Computed values

| Crystal | Space group | Method | Bulk modulus B [GPa] | experiment |
|---|---|---|---|---|
| AlB2-type TiB2 | P6/mmm | r²SCAN | 261 | bulk modulus 237 GPa |
| Al₄CuMg | Cmcm | r²SCAN | 85 | - |
| high-temperature hexagonal Al₂BaO₄ | - | r2SCAN+rVV10 | 97 | - |
| CoMoTiZr | P4mm | PET-OMat-S (machine-learned potential) | 154 | - |
| C₁₂Gd₈Rh₅ | C2/m | r²SCAN | 113 | - |
| As₂Ca₃ | R-3c | r2SCAN+rVV10 | 41 | - |
| AlCu₂LiS₄ | I-4 | r²SCAN | 63 | - |
| Ni3Ag | Pm-3m | GGA-PBEsol | 189 | - |
| LaC | I4/mmm | r2SCAN+rVV10 | 82 | - |
| Ag₄NiPdY₆ | C2/m | MACE-MPA-0 (machine-learned potential) | 70 | - |
| Cs3BAs2 | C2/c | r2SCAN+rVV10 | 16 | - |
| AuI₂Rb₃ | Immm | PET-MAD-S 1.6 (machine-learned potential) | 10 | - |
| HfRh₅Zn₄ | P4/mmm | r²SCAN | 191 | - |
| Ca2Au4InSi3 | P-4m2 | r²SCAN | 94 | - |
| C₂GaNb₃ | P6₃/mmc | PET-OMAD-S (machine-learned potential) | 188 | - |
| RhPdGa2 | C2/m | r²SCAN | 177 | - |
| Rh₃SbSr₂ | P6₃/mmc | r²SCAN | 103 | - |
| CdO | P3m1 | r²SCAN | 107 | CdO (Fm-3m): bulk modulus 150 GPa (powder, high-pressure X-ray diffraction) |
| BiSbSc₂ | P6₃/mmc | SevenNet-l3i5 (machine-learned potential) | 55 | - |
| ZrNbGa | I4/mmm | r²SCAN | 139 | - |
| HgMg₃O₄ | Cmmm | r²SCAN | 154 | - |
| MgCr2F12 | P-1 | r2SCAN+U+rVV10 | 22 | - |
| Li8Ge2TeSe7 | Pmn21 | r2SCAN+rVV10 | 24 | - |
| SnSr₃Te₄ | P4/mmm | r2SCAN+rVV10 | 38 | - |